Simulation summary

Q: What does hybrid DFT (HSE06) give for an In self-interstitial in BaIn2O4 (P21/m)?
A: The (3+/+) transition level above the valence band is 1.94 eV and the (3+/+) transition level below the conduction band is 1.76 eV.

Q: What does hybrid DFT (HSE06) give for Bi in place of Si at the interface of MoSi2(001) on Si(110) (1.59×10¹⁴ per cm²) (remark: an idealized interface; the same calculation in r2SCAN failed its lab check)?
A: The Schottky barrier height change for electrons relative to the clean interface is -0.26 eV.

Q: What does DFT-LDA give for Mg3ZnS2Te2 (Pmm2) (remark: doubtful: it includes the strain energy of another functional's geometry)?
A: The formation energy per atom is -0.99 eV atom⁻¹.

Q: What does r²SCAN+rVV10 give for C22H26CdN8O6 (P-1)?
A: The hole effective mass at 2° from the b axis is 4.0 m₀.

Q: What does r²SCAN+U+rVV10 give for Cs2WCl2F4 (C2/m)?
A: The volume is 23.1 A^3/atom.

Q: What does optB86b-vdW give for Mn2S3 (R-3c)?
A: The calculated electronic band gap is 0.00 eV.

Q: What does RPBE give for lithiophilite (LiMnPO4)?
A: The formation energy per atom is -1.99 eV atom⁻¹.

Q: What does WC give for VSe (P63/mmc) (-1% uniaxial strain along [0001]) (remark: not the ground state)?
A: The net magnetization is 1.28 μ_B/atom.

Q: What does hybrid DFT (HSE06) give for C on Ge's site in amorphous GeO2 (mean over sites) (remark: this method failed its lab check; a learned potential made the glass; the carrier often lies away from the defect)?
A: The (-/2-) double acceptor level above the valence band is 3.99 eV, the (-/2-) double acceptor level below the conduction band is 1.25 eV, the (0/2-) transition level above the valence band is 4.94 eV and the (0/2-) transition level below the conduction band is 0.29 eV.

Q: What does Stillinger-Weber (force field) give for hexagonal GaN?
A: The volume is 11.5 A^3/atom.
As measured, it has a volume of 11.52 Å³/atom (diffraction).

Task: estimate the hybrid DFT (HSE06) result for TiSn3S6Se2 (C2) (at 1.5 GPa).
Answer: calculated electronic band gap 0.87 eV

Task: estimate the r²SCAN+rVV10 with HSE06 band edges result for a vacancy on the Bi sublattice in Bi3InSn2Se8 (C2/m) (site 2a at 0 0 0, in the growth that favours it most) (remark: further charges may be stable).
Answer: formation energy for E_F in the middle of the band gap 1.07 eV

Task: estimate the r²SCAN+U+rVV10 result for RbLiCoCl4 (P21/m).
Answer: volume 24.8 A^3/atom

Task: estimate the r²SCAN+rVV10 result for CsDySiS4 (P212121).
Answer: B_0 29 GPa

Task: estimate the vdW-DF3-opt2 result for Ga2Al2P3Sb (Cmm2).
Answer: volume 22.6 A^3/atom

Task: estimate the DFT (r2SCAN) result for SrPtF6 (R-3).
Answer: band gap pressure coefficient -15.1 meV/GPa, calculated dE_g/d ln V 0.25 eV, calculated hydrostatic deformation potential of the lowest direct gap (dE/d ln V) -0.17 eV and bulk modulus under hydrostatic loading 16.4 GPa

Task: estimate the MS2 result for cubic perovskite KMnF3 (Pm-3m).
Answer: volume 14.7 A^3/atom
Measurements on it find a volume of 14.66 Å³/atom (190 K, diffraction).

Task: estimate the revPBE result for hexagonal close-packed Zn.
Answer: isotropic shear modulus 32.9 GPa, E_iso 83.5 GPa, isotropic transverse contraction ratio 0.268, second-order elastic constant C11 144 GPa and second-order elastic constant C12 41.9 GPa
When it is measured, the shear modulus is 43.4 GPa (293 K), the Young's modulus is 96.5 GPa (hcp), the Poisson's ratio is 0.25 (298 K), the C11 is 165 GPa (hcp (Mg type), single crystal) and the C12 is 36.4 GPa (single crystal, 300 K).

Q: What does DFT (r2SCAN) give for LiErS2 (R-3m)?
A: The root-mean-square displacement of lithium along the c axis at 298 K is 0.166 Å, the square root of the mean-square displacement (MSD) of Li along an axis normal to c at 298 K is 0.196 Å, the root-mean-square displacement of erbium along the c axis at 298 K is 0.100 Å, the square root of the mean-square displacement (MSD) of Er along an axis normal to c at 298 K is 0.078 Å, the root-mean-square displacement of sulfur along the c axis at 298 K is 0.090 Å and the square root of the mean-square displacement (MSD) of S along an axis normal to c at 298 K is 0.087 Å.

Task: estimate the PBEsol+D4 result for B3 MgS.
Answer: static k value 6.6
In experiments on MgS (rock salt, Fm-3m), the static permittivity is 11.

Q: What does r²SCAN+U give for CsUPuO6 (Imma)?
A: The mean Bader charge on cesium atoms is 0.93 e, the mean Bader charge on uranium atoms is 3.05 e, the mean Bader charge on plutonium atoms is 2.67 e and the mean Bader charge on oxygen atoms is -1.11 e.

Q: What does DFT (r2SCAN) give for ZrTaRu2Si2 (Pm)?
A: The ρ × λ (worst axis) is 52.7 ×10⁻¹⁶ Ω m².

Q: What does dielectric-dependent PBE0 give for 4H-SiC with an amorphous Ba0.6Si0.4O1.4 overlayer (remark: a learned potential made the glass)?
A: The calculated insulator band gap is 6.28 eV.

Task: estimate the r²SCAN+rVV10 result for Rb3GdBr2Cl4 (C2).
Answer: E_hull 83 meV atom⁻¹, cohesive energy 3.79 eV atom⁻¹ and ρ_calc 3.00 g/cm³